Na2Si2O5 (space group Pna21)
functional: DFT-r2SCAN
mean Bader basin volume (Na): 8.9 Å³
mean Bader basin volume (Si): 2.8 Å³
mean Bader basin volume (O): 18.3 Å³

cubic Al3P3N8 (space group P4332, no. 212)
functional: DFT-HSE06
volume: 8.2 Å³ per atom

orthorhombic PtGeTe (space group Pca21, no. 29), neutral tellurium vacancy defect, 24-atom cell
functional: DFT-r2SCAN
mean outward shift of the defect site's first shell of neighbours: 0.086 Å
largest shift of a host atom: 0.211 Å

rhombohedral intermetallic Ta2MnCo3 (space group R-3m, no. 166)
functional: DFT-r2SCAN
net magnetic moment: 0.62 μB per atom

Sc6C2AsSe3 (space group C2/m)
functional: DFT-r2SCAN
elastic constant (C44): 89.9 GPa
elastic constant (C55): 74.3 GPa
elastic constant (C66): 70.7 GPa
elastic constant (C15): 2.7 GPa
elastic constant (C25): -1.8 GPa
elastic constant (C35): 1.2 GPa

orthorhombic Sr3WN4 (strontium tungsten nitride) (space group Pmn21, no. 31), tungsten self-interstitial, in the growth that favours it most
functional: r²SCAN with HSE06 band edges
remark: further charges may be stable
formation energy with Fermi level at valence band top (charge +2): 2.44 eV
formation energy with Fermi level at valence band top (charge +1): 4.28 eV
formation energy with Fermi level at valence band top (charge 0): 6.66 eV

trigonal InMnGaF6 (indium manganese gallium fluoride) (space group P312, no. 149), +1.5% biaxial strain in the (0001) plane
functional: evGW0@r²SCAN
theoretical band gap: 6.85 eV

Cmcm NaAlF4(010) on Fd-3m Si(100)
functional: r²SCAN+rVV10
work of separation: 0.177 J/m²
shortest distance across: 3.05 Å
interface dipole: -0.679 eV

hexagonal nickel carbide (space group P6322, no. 182)
functional: DFT-r2SCAN
bulk modulus: 232 GPa

monoclinic PZT 75/25 (space group Pm, no. 6), free holes
functional: HSE06 + spin-orbit coupling
Seebeck coefficient at 900 K (doping 1e+18 per cm³): 687 μV/K
Seebeck coefficient at 900 K (doping 1e+19 per cm³): 489 μV/K
Seebeck coefficient at 900 K (doping 1e+20 per cm³): 294 μV/K
Seebeck coefficient at 900 K (doping 1e+21 per cm³): 129 μV/K

orthorhombic Y2TiO5
functional: r²SCAN+rVV10
formation energy: -3.79 eV per atom

tetragonal intermetallic Au5ZnBi (space group P4/mmm, no. 123)
functional: DFT-r2SCAN
formation energy: -0.02 eV per atom

tetragonal Zr2VPdN (zirconium vanadium palladium nitride) (space group P4/mmm, no. 123)
functional: DFT-r2SCAN
electrons per atom (filled shells, Zr 4d): 2.8
band centre from the Fermi level (filled shells, Zr 4d): -2.44 eV
electrons per atom (filled shells, V 3d): 3.7
band centre from the Fermi level (filled shells, V 3d): -1.66 eV
electrons per atom (filled shells, Pd 4d): 9.2
band centre from the Fermi level (filled shells, Pd 4d): -3.50 eV

La5PdGa2 (space group Pbam)
functional: DFT-r2SCAN
states at the Fermi level: 1.02 per eV per atom

monoclinic intermetallic Sc8IrZn2 (space group C2/m, no. 12)
functional: DFT-r2SCAN
remark: metallic, and in good metals electrons carry most of the heat
bulk over shear modulus: 2.31
longitudinal sound speed: 4.91 km/s
transverse sound speed: 2.57 km/s
mean sound speed: 2.88 km/s
Debye temperature: 311 K
minimum lattice thermal conductivity: 0.74 W/(m K)

cubic GaAl3P4 (gallium aluminum phosphide) (space group P-43m, no. 215), electrons as charge carriers
functional: HSE06 + spin-orbit coupling
Seebeck coefficient at 600 K (doping 1e+18 per cm³): -582 μV/K
Seebeck coefficient at 600 K (doping 1e+19 per cm³): -385 μV/K
Seebeck coefficient at 600 K (doping 1e+20 per cm³): -196 μV/K
Seebeck coefficient at 600 K (doping 1e+21 per cm³): -69 μV/K

tetragonal intermetallic WAl (space group P4/nmm, no. 129), on the lattice of WSi
functional: DFT-PBEsol
lowest optical phonon at the zone centre (negative if imaginary): 178.4 cm⁻¹

amorphous Co-Zr-Fe-B (20 at.% Zr, 19 at.% Fe and 7 at.% B, balance Co)
functional: DFT-r2SCAN
remark: a learned potential made the glass; this method failed its lab check
vibrational thermal conductivity at 300 K: 0.76 W/(m K)

C20H32Cl9In3P4 (space group P1)
functional: r²SCAN+rVV10
elastic constant (C45): 0.0 GPa
elastic constant (C46): 0.7 GPa
elastic constant (C56): -0.5 GPa

orthorhombic Ca2CdAs2 (calcium cadmium arsenide) (space group Cmc21, no. 36)
functional: r²SCAN+rVV10
volume: 25.1 Å³ per atom
observed: volume = 25.44 Å³/atom (296 K, diffraction)

anglesite (lead(II) sulfate) (space group Pnma, no. 62)
functional: r²SCAN shifted to the HSE06 gap
refractive index at 589 nm (along a): 1.92
refractive index at 589 nm (along b): 1.89
refractive index at 589 nm (along c): 1.90
observed: refractive index = 1.89 (anglesite, at 589 nm), refractive index = 1.88 (at 589 nm)

Ga3AlN4 (space group Pm)
functional: r²SCAN's bands fitted to HSE06's (with spin-orbit coupling)
band gap of the bands used, in HSE06 with spin-orbit coupling: 3.72 eV

hexagonal Pt2SnSi2 (platinum tin silicide) (space group P63/mmc, no. 194)
functional: PBEsol + spin-orbit coupling
resistivity rise at 300 K: 0.36 % per K
resistivity at 77 K: 2.5 μΩ cm
resistivity of 8nm wire along best of three axes at 300 K: 23 μΩ cm
current weighted mean free path at 300 K: 10 nm
Drude lifetime at 300 K: 12 fs
electronic thermal conductivity by Wiedemann Franz at 300 K: 53 W/(m K)

rhombohedral ZnSnSbAs (space group R3m, no. 160)
functional: r²SCAN+rVV10
energy above hull: 40 meV/atom
cohesive energy: 2.88 eV/atom
density: 5.67 g/cm³
formation energy with spin-orbit coupling: -0.125 eV/atom